First-principles data

Crystal	Space group	System	Functional	Remark	Result	experiment
YMoN3	C2/c, no. 15	-	r2SCAN meta-GGA	-	calculated least direct gap slope with log volume -2.79 eV; hydrostatic bulk modulus 43.7 GPa	-
C8H8K2O8Zn	C2/c	-	r2SCAN+rVV10	-	mean Bader charge (K) 0.89 e; mean Bader charge (Zn) 1.37 e; mean Bader charge (H) 0.05 e; mean Bader charge (C) 0.85 e; mean Bader charge (O) -1.29 e	-
half-Heusler DyNiBi	-	missing Bi atom, at the chemical potential limit most favorable to the defect	r2SCAN with HSE06 band edges	-	formation energy with Fermi level at valence band top (charge +1) 3.56 eV; formation energy with Fermi level at valence band top (charge 0) 3.60 eV	-
BaZn2As2	P-3m1	-	r2SCAN meta-GGA	-	density 5.76 g/cm³; energy above competing phases 39 meV/atom; cohesive energy 2.94 eV/atom	-
Fm-3m SnTe(100) on Fm-3m YN(100)	-	-	r2SCAN+rVV10 with HSE06 band edges	-	valence offset (film less substrate) 0.907 eV; conduction offset (film less substrate) 0.0974 eV	-
Ba3SrZn2Bi2Sb2	Pm, no. 6	-	r2SCAN meta-GGA	-	lowest optical phonon at the zone centre (negative if imaginary) 33.53 cm⁻¹	-
Li2PaUN4	I-4m2, no. 119	-	r2SCAN shifted to the HSE06 gap	-	refractive index at long wavelengths 2.58; electronic permittivity 6.66; refractive index at 589 nm 2.77; birefringence at long wavelengths 0.006; birefringence at 589 nm 0.035; onset of direct absorption at 1 per μm 2.55 eV	-
LaBiIn2Se4	P2/m, no. 10	-	r2SCAN+rVV10	-	nearest neighbours (Bi–Se) 2.98 Å; nearest neighbours (La–Se) 2.99 Å; nearest neighbours (In–Se) 3.22 Å	-
Cs2UO2Cl4	C2/m, no. 12	+1.5% equibiaxial strain in (001)	r2SCAN meta-GGA	-	lattice constant a 12.19 Å; lattice constant b 7.829 Å; lattice constant c 5.800 Å; density 4.141 g/cm³; mean distance to the nearest neighbour 2.521 Å; shortest distance from U to its first shell of neighbours 1.780 Å	Cs2UO2Cl4 (C2/m): a = 11.929, b = 7.704, c = 5.816 Å (X-ray diffraction, on the paper's own axes)
Bi2Se2S	R3m, no. 160	hole transport	HSE06 with spin–orbit coupling	-	Seebeck coefficient at 600 K (doping 1e+18 per cm³) 227 μV/K; Seebeck coefficient at 600 K (doping 1e+19 per cm³) 418 μV/K; Seebeck coefficient at 600 K (doping 1e+20 per cm³) 255 μV/K; Seebeck coefficient at 600 K (doping 1e+21 per cm³) 110 μV/K	-
TaNb14Al	P4/mmm, no. 123	-	r2SCAN meta-GGA	-	absorption of a small sphere in water (400 to 700 nm) 14 μm²/μm³; absorption of a small sphere in water (700 to 1350 nm) 3.1 μm²/μm³	-
M′-type SmTaO4	-	-	r2SCAN meta-GGA	-	formation energy -3.54 eV/atom	-
MnAu2Al	P4/mmm	-	optB86b-vdW	not the ground state	density of states within about 0.4 eV of the Fermi level 0.542 states/eV per atom; spin polarisation near the Fermi level -38.77 %; largest spin moment on one atom 3.752 μB	-
Ba2AuScO4	P4/mmm	-	HSE06 hybrid DFT	-	least vertical distance from the electrons' band to the next, near its edge, in HSE06, up to 5 eV 2.19 eV	-
In5As3Se3	Pmm2, no. 25	evaluated at temperature T = 300 K	r2SCAN+rVV10	-	frequency below which heat is carried (50%) 40 cm-1; frequency below which heat is carried (90%) 98 cm-1	-
YCu6In6	Immm, no. 71	-	r2SCAN meta-GGA	-	nearest neighbours (Cu–Cu) 2.67 Å; nearest neighbours (Cu–In) 2.72 Å; nearest neighbours (Y–In) 3.07 Å	-
La4AgIn12	Im-3m, no. 229	-	r2SCAN meta-GGA	-	unscreened plasma energy of free electrons 3.62 eV; lowest plasmon 11.60 eV; plasmonic quality −ε1/ε2 at 633 nm 0.76; sunlight absorbed by an opaque piece 30 %; daylight through a 10 nm film 23 %; mean interband ε2 from 800 to 2500 nm 59	-
K2ReH9	P-62m	-	rev-vdW-DF2	-	formation energy -0.27 eV/atom	-
LiBr·H2O	Cmcm, no. 63	-	r2SCAN meta-GGA	-	rms displacement along one axis at 298 K (Li) 0.192 Å; rms displacement along one axis at 298 K (O) 0.138 Å; rms displacement along one axis at 298 K (H) 0.203 Å; rms displacement along one axis at 298 K (Br) 0.137 Å	-
NaBiS2	R-3m, no. 166	using the NaDyS2 cell parameters	r2SCAN meta-GGA	-	lowest optical phonon at the zone centre (negative if imaginary) 92.44 cm⁻¹	-
Au2Ga3Al	Pn-3m	(111) surface	r2SCAN meta-GGA	-	surface energy 0.87 J/m2	-
Mo3S5Te	P3m1	-	r2SCAN+rVV10	-	lowest optical phonon at the zone centre (negative if imaginary) 19.73 cm⁻¹	-
SrIn2S4	Fddd, no. 70	Sn substituting for In, 32h site at (0.12, 0.25, 0.49), under the most favorable growth conditions for the defect	r2SCAN+rVV10 with HSE06 band edges	-	formation energy with Fermi level at valence band top (charge +1) -1.50 eV; formation energy with Fermi level at valence band top (charge 0) 0.91 eV; formation energy with Fermi level at valence band top (charge -1) 3.39 eV	-
RbAgTmCl5	C2/c, no. 15	-	r2SCAN+rVV10	-	electron density of states mass 0.54 m_e; effective density of conduction states at 300 K 9.9e+18 per cm³; distance to the next conduction band 0.50 eV; hole mass 3.1 m_e; hole density of states mass 2.5 m_e; effective density of valence states at 300 K 1e+20 per cm³	-
La2CoFeO6	R-3	-	r2SCAN+U	-	site moments (Co) 0.23 μB; site moments (Fe) 3.91 μB; site moments (O) 0.08 μB	-
NiGa4Al	I4/mcm, no. 140	-	r2SCAN meta-GGA	-	elastic constant (C11) 181 GPa; elastic constant (C12) 36.8 GPa; elastic constant (C13) 58.5 GPa; elastic constant (C33) 218 GPa; elastic constant (C44) 50.8 GPa; elastic constant (C66) 55.5 GPa	-
Cs2WO4	Pnma, no. 62	-	r2SCAN meta-GGA	-	depth of the self-trapped electron's level 2.72 eV; electron self-trapping energy 1.06 eV	-
HgCrSbCl6	P312, no. 149	-	HSE06 hybrid DFT	-	sizes of the largest moments within atomic spheres (Cr) 2.77 μB	-
karrooite (MgTi2O5)	-	evaluated at temperature T = 600 K	r2SCAN meta-GGA	-	lattice thermal conductivity 5.0 W/(m K); isotopically pure lattice thermal conductivity 5.0 W/(m K); lattice thermal conductivity in 100 nm grains 3.8 W/(m K); lattice thermal diffusivity 1.5 mm²/s; isochoric heat capacity 3.34 MJ/(m³ K); heat capacity weighted anharmonic linewidth percent of frequency 6.7	-
Ba3SrMg8	P3m1, no. 156	La substituting for Ba (next to 3 Ba, 12 Mg and 1 Sr), 1 in every 9 substituted	GGA-PBEsol	-	substitution energy 0.21 eV	-
Cs2ZrBr6	P-3m1	-	HSE06 hybrid DFT	-	calculated band gap 3.94 eV	Cs2ZrBr6 (Fm-3m): optical gap = 3.76 eV (nanostructure, UV-visible absorption onset)
Ba2Al3InO8	P3, no. 143	-	HSE06+BSE	-	binding energy of the lowest direct exciton 0.883 eV; energy of the lowest bright exciton 3.824 eV; refractive index at 589 nm with excitons 1.812	-